## tetragonal Cs₂TeCl₄F₂ (No. 139)
r2SCAN+rVV10 results
effective hole mass parallel to the ab plane: 1.1 m₀

## orthorhombic NpH₃ (No. 36)
DFT (r2SCAN) results
bulk modulus B0: 64 GPa

## perovskite LaLuO₃(100) grown on orthorhombic LaInO₃(100)
r2SCAN+rVV10 results
interfacial work of separation: 2.84 J/m^2
shortest nearest-neighbour distance across the interface: 2.17 angstrom
interface dipole barrier: -0.408 eV

## calcite CaCO3 (R-3c)
DFT (r2SCAN) results
specific isochoric heat capacity cv at T = 298 K: 0.792 J g⁻¹ K⁻¹

## monoclinic EuMoO₄F (No. 14), (001) face, terminated by O over F (out of OF), O (out of OF) and Mo, from the bulk band edges
DFT (r2SCAN) results
VBM depth below vacuum: 8.70 eV

## orthorhombic Ca₄CuZn₃ (No. 25)
DFT (r2SCAN) results
ΔHf: -0.21 eV per atom

## Rb3Mg2PaSe6 (C2/m)
r2SCAN+rVV10 shifted to the HSE06 gap results
refractive index at 589 nm normal to the ab plane: 2.28
refractive index nb at 589 nm: 2.43
index of refraction for a-polarized light (589 nm): 2.43

## monoclinic TlAgBe₂Cl₆ (No. 15)
DFT (r2SCAN) results
number of 6s electrons per thallium atom in filled states: 2.0
centroid of the occupied Tl 6s PDOS (E_VBM = 0): -3.16 eV
number of 6p electrons per thallium atom in filled states: 0.7
number of 4d electrons per silver atom in filled states: 9.9
centroid of the occupied Ag 4d PDOS (E_VBM = 0): -1.48 eV
number of 3p electrons per chlorine atom in filled states: 5.4

## orthorhombic CaIr₂Ga₃ (No. 63)
DFT (r2SCAN) results
Im ε_inter at ħω = 3 eV: 6.8
Im ε_inter at ħω = 5 eV: 9.2

## orthorhombic Ag₂Cr₃TaS₈ (No. 53)
DFT (r2SCAN) results
number of 4d electrons per silver atom in filled states: 9.7
centroid of the occupied Ag 4d PDOS (E_VBM = 0): -3.69 eV
number of 3d electrons per chromium atom in filled states: 4.7
centroid of the occupied Cr 3d PDOS (E_VBM = 0): -2.42 eV
number of 5d electrons per tantalum atom in filled states: 3.4
number of 3p electrons per sulfur atom in filled states: 4.7

## AgCuSb2Se4 (C2)
r2SCAN+rVV10 results
Im ε_inter at ħω = 3 eV: 16
Im ε_inter at ħω = 5 eV: 8.3

## tetragonal Mn₃P (No. 139), double counting: fixed, bands: r2scan, kelvin: 600
r2SCAN+DMFT at 600 K with a fixed double counting, paramagnetic results
DMFT bandgap Eg in the PM phase: 0.0 eV
local magnetic moment at long times in dynamical mean-field theory: 1.51 μ_B
max. local √⟨m_z²⟩ (DMFT): 2.40 μ_B
experiment: Mn3P (I-4): band gap 0 eV (a metal, no gap)

## ScNiRh (Imma)
DFT (r2SCAN) results
absolute value of eQV_zz/h at the nickel nucleus: 8.88 MHz
highest Ni NQR frequency: 4.53 MHz
principal component of the electric field gradient at the rhodium site: -8.45 ×10²¹ V/m²
ηQ(Rh): 0.39

## triclinic BeGaSiP₃ (No. 1)
r2SCAN+rVV10 results
magnetic moment per atom: 0.00 μB per atom

## hexagonal VRuP (No. 189)
DFT (r2SCAN) results
principal component of the electric field gradient at the vanadium site: 6.02 ×10²¹ V/m²
ηQ(V): 0.32
absolute value of eQV_zz/h at the vanadium nucleus: 7.57 MHz
highest V NQR frequency: 1.61 MHz
principal component of the electric field gradient at the ruthenium site: -2.56 ×10²¹ V/m²
ηQ(Ru): 0.75

## tetragonal CaIr₂Al₂ (No. 129)
DFT (r2SCAN) results
mean atoms-in-molecules (AIM) charge on Ca: 1.44 e
mean atoms-in-molecules (AIM) charge on Ir: -2.68 e
mean atoms-in-molecules (AIM) charge on Al: 1.95 e